With HSE06+D3(BJ), we obtain for vanadium(V) oxide (space group P-1) (ε = +2% along [100], all other strain components zero) (remark: without LO-TO splitting) a highest zone-center phonon of 1106 cm⁻¹. Measurements on unstrained V2O5 (layered V2O5 (PDF 41-1426), Pmmn) find a highest zone-centre phonon of 996 cm⁻¹ (powder, operando Raman spectroscopy).
With r²SCAN, we obtain for Cu5Pd4B (space group C2/m) a formation energy of -0.1 eV per atom.